At the rev-vdW-DF2 level, Fe2As [P4/nmm] shows a spin moment of Fe of 2.13 μB. Measurements on it find an ordered moment of 2.05 μB (for Fe, on the Fe site with the larger moment).
At the LDA level, Fe2Ge3 [P-4c2] shows a spin moment of Fe of 0.00 μB.